Calculations on NaTi2V3O12 (R-3c) with r2SCAN yield an average volume per atom of 14.6 Å³/atom.
With r2SCAN, we obtain for Sc2AsN (P4/mmm) an average volume per atom of 16.3 Å³/atom.
Calculations on WTa3 (Cmmm) with rev-vdW-DF2 yield an average volume per atom of 17.4 Å³/atom.
With r2SCAN, we obtain for TaPtGa (Cmcm) an average volume per atom of 15.6 Å³/atom.
Calculations on Hf6VSb2 (P-62m) (at a pressure of 3 GPa) with PBEsol yield an average volume per atom of 20.1 Å³/atom.
With PBEsol, we obtain for TlInCl3 (R3) (ε_biax = -0.75% in the (0001) plane) an average volume per atom of 31.1 Å³/atom.
Calculations on C14 GdRu2 with r²SCAN0 yield an average volume per atom of 18.0 Å³/atom.
Calculations on TiSnS4 (P3m1) (ε_biax = -3% in the (0001) plane) with r²SCAN+rVV10 yield an average volume per atom of 20.5 Å³/atom.
With r²SCAN+rVV10, we obtain for Tl3In3SnBr8 (R-3m) an average volume per atom of 37.6 Å³/atom.
Calculations on RhIn2 (Fmmm) with PET-OMat-S (machine-learned potential) yield an average volume per atom of 21.9 Å³/atom.
With r2SCAN, we obtain for KNaGeO3 (Pna21) an average volume per atom of 14.6 Å³/atom.
With r2SCAN, we obtain for Dy6InS4 (Cmcm) an average volume per atom of 23.3 Å³/atom.
Calculations on V2O3F3 (P1) with r²SCAN+U yield an average volume per atom of 12.5 Å³/atom.
Calculations on InGa5As3Sb3 (P3m1) (ε_biax = +1.6% in the (0001) plane) with HSE06 yield an average volume per atom of 27.4 Å³/atom.
With r2SCAN, we obtain for Sr2ZnNpS5 (Cmc2_1) an average volume per atom of 24.1 Å³/atom.
Calculations on CsHO (Cmc2_1) with r2SCAN yield an average volume per atom of 18.5 Å³/atom.
Calculations on Mn3W(PO4)6 (R3) with r²SCAN+U yield an average volume per atom of 12.2 Å³/atom.
Calculations on IrIn2 (Fddd) (ε_[100] = -0.75%, uniaxial) with PBEsol yield an average volume per atom of 19.6 Å³/atom.
Calculations on SnVO3F (P21) with r²SCAN+rVV10 yield an average volume per atom of 11.4 Å³/atom.
Calculations on Cu2MgI4 (P-42m) with r²SCAN+rVV10 yield an average volume per atom of 31.7 Å³/atom.
With r2SCAN, we obtain for Y2Ir2Cu (Immm) an average volume per atom of 19.5 Å³/atom.
Calculations on In3O2 (P-3m1) with r2SCAN yield an average volume per atom of 18.3 Å³/atom.
With r2SCAN, we obtain for NiSi4B28As30 (Cm) an average volume per atom of 14.1 Å³/atom.
With r2SCAN, we obtain for HfRh3B (Pm-3m) an average volume per atom of 13.8 Å³/atom.
Calculations on IrPt (Pm-3m) with vdW-DF2 yield an average volume per atom of 16.8 Å³/atom.
Calculations on ZnHgTe2 (P3m1) with r²SCAN+SOC yield an average volume per atom of 31.8 Å³/atom.
With PBEsol, we obtain for InSnO2 (R-3m) an average volume per atom of 15.7 Å³/atom.
With r2SCAN, we obtain for YPt2Ag (P4/mmm) an average volume per atom of 17.9 Å³/atom.
Calculations on Sc3GaB4 (P-6m2) with r2SCAN yield an average volume per atom of 12.5 Å³/atom.
Calculations on δ3-molybdenum mononitride with RPBE yield an average volume per atom of 10.3 Å³/atom. In the lab, it shows a volume of 10.01 Å³/atom (diffraction).
With r2SCAN, we obtain for strontium sulfoaluminate (I-43m) an average volume per atom of 15.0 Å³/atom. Measurements on it find a volume of 15.38 Å³/atom (diffraction).
With PET-OMat-S (machine-learned potential), we obtain for wurtzite aluminum nitride (ε_[0001] = -1%, uniaxial) an average volume per atom of 10.6 Å³/atom. Experiment gives unstrained AlN (P63mc) a volume of 10.43 Å³/atom (diffraction).